Computed values

According to DFT (r2SCAN), Mg3VS4 [Pm-3m] has a calculated density of 3.02 g cm⁻³, a signed distance to the hull of all other phases (positive above) of 35 meV atom⁻¹ and a crystal binding energy relative to isolated atoms of 4.25 eV atom⁻¹. According to DFT (r2SCAN), tetragonal NaMnP [P4/nmm, No. 129] has a net magnetic moment μ of 0.00 μ_B/atom. According to DFT (r2SCAN), tetragonal MgMnCu4Zn2 [P4/mmm, No. 123] (-3% (100) biaxial strain) has a net magnetic moment μ of 0.00 μ_B/atom. According to DFT (r2SCAN), monoclinic ThNiGe3(110) [P2/m, No. 10] (ISPIN = 1) has a surface energy of 1.14 J/m². According to Boltzmann equation in r2SCAN+U, rhombohedral Y4Ni3HfO14 [R-3m, No. 166] (temperature: 300) has an average κ_lat (r2SCAN+U, 300 K) of 4.26 W/m-K, a minimum over directions of the lattice thermal conductivity κl at 300 K from Boltzmann transport using r2SCAN with a Hubbard U correction of 4.06 W/m-K, a κL,max/κL,min at 300 K from the r²SCAN+U phonon BTE of 1.07, a mean relative phonon linewidth at 300 K (r2SCAN+U) of 2.9 % and a coherence fraction κC/κL at 300 K (r2SCAN+U, BTE) of 12.32 %. According to DFT (PBEsol), cubic diamond (carbon) (remark: without LO-TO splitting) has a highest optical phonon frequency at Γ of 1306 cm-1. When it is measured, the highest zone-centre phonon is 1333 cm⁻¹ (diamond, single crystal, confocal micro-Raman). According to r2SCAN with HSE06 band edges, Tl incorporated on the Pb sublattice in monoclinic lead titanate (PbTiO3) [C2/c, No. 15] (in the growth environment that most promotes this defect) has a ΔEf(q = +1) with the Fermi energy at the VBM of -0.02 eV and a ΔEf(q = -1) with the Fermi energy at the VBM of 1.96 eV. According to r2SCAN+rVV10 with HSE06 band edges, Cd(0001) deposited on TiO2-terminated SrTiO3(001) has a Schottky barrier height for electrons of 0.24 eV. According to r2SCAN+rVV10, Rb5CuO2Te [P4/mmm] (at 300 K) has a frequency at 50% cumulative lattice thermal conductivity of 27 cm-1 and a frequency at 90% cumulative lattice thermal conductivity of 92 cm-1. According to DFT (r2SCAN), Ti4ZnSn [C2/m] has a titanium 3d occupation number per atom of 3.0, a DOS-weighted average of E − EF over occupied Ti 3d states of -1.22 eV, a zinc 3d occupation number per atom of 9.9, a DOS-weighted average of E − EF over occupied Zn 3d states of -7.24 eV, a tin 5s occupation number per atom of 1.4 and a DOS-weighted average of E − EF over occupied Sn 5s states of -8.11 eV. According to r2SCAN+rVV10, CsBa2YBr8 [P2/m] has an energy above the ground-state hull of 93 meV atom⁻¹, a crystal binding energy relative to isolated atoms of 4.05 eV atom⁻¹ and a calculated density of 4.18 g cm⁻³. According to r2SCAN+rVV10, amorphous Si58Al24Sr11B7 oxide (remark: a learned potential made the glass) has a Cahill-Pohl lower limit to the thermal conductivity at 300 K of 0.99 W/m-K, a high-T Cahill-Watson-Pohl minimum thermal conductivity of 1.1 W/m-K, a vL of 5.39 km/s and a shear wave speed of 3.19 km/s.